First-principles data

Ag1 I2 (R-3m, #166) | GGA-PBE | volume 44 Å3/atom
Nb1 Nd1 O6 Ti1 (P2<sub>1</sub>2<sub>1</sub>2<sub>1</sub>, #19) | r²SCAN | volume 12 Å3/atom
Ba2LaSbO6 (Fm-3m) | r²SCAN | volume 16 Å3/atom
Sc2O3 (Pbcn) | SCAN | volume 11 Å3/atom; vs experiment: Sc2O3 (Ia-3): volume 11.96 Å³/atom (diffraction)
As1 I3 (R-3, #148) | rev-vdW-DF2 | volume 37 Å3/atom; vs experiment: volume 40.19 Å³/atom (diffraction)
ZrMnAl2 (P4/mmm) | r²SCAN | volume 17 Å3/atom
Cs2 I3 Rb1 (P-3m1, #164) | r2SCAN+D3(BJ) | volume 46 Å3/atom
Ge2 Th3 (P4/mbm, #127) | r²SCAN | volume 27 Å3/atom; vs experiment: volume 26.51 Å³/atom (diffraction)
K2S (Fm-3m) | GGA-PBEsol | volume 33 Å3/atom; vs experiment: volume 33.65 Å³/atom (diffraction)
Al4 Ni1 Os3 (Im-3m, #229) | GGA-PBEsol | volume 13 Å3/atom
Ge1 Si4 Sn1 (I-4m2, #119), biaxially strained by +3% in the (001) plane | GGA-PBEsol | volume 23 Å3/atom
CaRu4B4 (P42/n) | r²SCAN | volume 12 Å3/atom
skutterudite Sn<sub>3</sub>Ir<sub>2</sub>Te<sub>3</sub> | r2SCAN+rVV10 | volume 26 Å3/atom
Pt1 Te2 (Pbca, #61) | r2SCAN+rVV10 | volume 28 Å3/atom; vs experiment: Pt1 Te2 (P-3m1): volume 24.43 Å³/atom (diffraction)
Cs1 H1 S2 V2 (Cmcm, #63) | r2SCAN+rVV10 | volume 26 Å3/atom
Rb4WO5 (C2) | r²SCAN | volume 20 Å3/atom
Rb<sub>2</sub>LiYBr<sub>6</sub> elpasolite | r2SCAN+rVV10 | volume 32 Å3/atom
Mg2 Se4 Si1 (I-42m, #121) | HSEsol | volume 26 Å3/atom
orthorhombic FeS<sub>2</sub>, ε_[001] = +1.5%, uniaxial | GGA-PBEsol | volume 13 Å3/atom; vs experiment: unstrained FeS2 (Pnnm): volume 13.61 Å³/atom (diffraction)
wurtzite AlN (P6<sub>3</sub>mc, #186), ε_[1-100] = +1.5%, uniaxial | PET-MAD-S 1.6 (machine-learned potential) | volume 10 Å3/atom; vs experiment: unstrained AlN (P63mc): volume 10.43 Å³/atom (diffraction)
Cs2 Te5 (Cmcm, #63) | r²SCAN | volume 44 Å3/atom
S1 Se1 W1 (P-6m2, #187), 2/2 superlattice | PET-OMat-S+D3(BJ) (machine-learned potential) | volume 19 Å3/atom
Co2 Ge1 Si1 (P2<sub>1</sub>, #4) | r²SCAN | volume 11 Å3/atom
CuBeAs (F-43m) | r²SCAN | volume 14 Å3/atom